Computed values

According to r²SCAN, SrMnGa3 in Pm-3m, cubic has a logarithmic volume derivative of the magnetic moment of 1.66 and a bulk modulus of 58.2 GPa.
When LaCo5 (hexagonal CaCu5-type, P6/mmm) is measured, the bulk modulus is 104 GPa (powder, 300 K, angle-dispersive synchrotron x-ray diffraction in diamond anvil cell). At the r²SCAN level, LaCo5 in Imma shows a logarithmic volume derivative of the magnetic moment of 0.63 and a bulk modulus of 124 GPa.
At the r²SCAN level, Zr2CoRh in Pmn21, orthorhombic shows a logarithmic volume derivative of the magnetic moment of 4.11 and a bulk modulus of 140 GPa.
At the r²SCAN level, Ti4Fe2In5 in P2/m shows a logarithmic volume derivative of the magnetic moment of 2.83 and a bulk modulus of 92.2 GPa.
At the r²SCAN level, BaFeCoP2 in I-4m2, tetragonal shows a logarithmic volume derivative of the magnetic moment of 3.15 and a bulk modulus of 67.6 GPa.
According to r2SCAN+rVV10, SrMnBi2 in I4/mmm, tetragonal has a logarithmic volume derivative of the magnetic moment of 0.18 and a bulk modulus of 36.9 GPa.
At the r²SCAN level, Nb4VGe3 in I4/mcm, tetragonal shows a logarithmic volume derivative of the magnetic moment of 6.94 and a bulk modulus of 183 GPa.
At the r2SCAN+rVV10 level, Zr2VTe6 in C2/m, monoclinic shows a logarithmic volume derivative of the magnetic moment of 0.14 and a bulk modulus of 28.6 GPa.
At the r2SCAN+U level, Ba2FePtO6 in R-3m, rhombohedral shows a logarithmic volume derivative of the magnetic moment of 0.18 and a bulk modulus of 127 GPa.
According to r²SCAN, FePd6Au in P4/mmm, tetragonal has a logarithmic volume derivative of the magnetic moment of 0.16 and a bulk modulus of 180 GPa.
At the r2SCAN+rVV10 level, GaTa4Te4Se4 in F-43m, cubic shows a logarithmic volume derivative of the magnetic moment of 2.84 and a bulk modulus of 66.9 GPa.
At the r²SCAN level, Ti3Ga2 in P4/mbm, tetragonal shows a logarithmic volume derivative of the magnetic moment of 1.42 and a bulk modulus of 121 GPa.
According to r²SCAN, V7Ir6 in R-3m, rhombohedral has a logarithmic volume derivative of the magnetic moment of 2.88 and a bulk modulus of 246 GPa.
According to r²SCAN, Ba2Sr5Zn in Pbam, orthorhombic has a logarithmic volume derivative of the magnetic moment of 0.31 and a bulk modulus of 12.3 GPa.
At the r²SCAN level, Sr2ScIrO6 in C2/m, monoclinic shows a logarithmic volume derivative of the magnetic moment of 0.09 and a bulk modulus of 168 GPa.
According to r²SCAN, MgFe2 in P63/mmc has a logarithmic volume derivative of the magnetic moment of 0.66 and a bulk modulus of 94.3 GPa.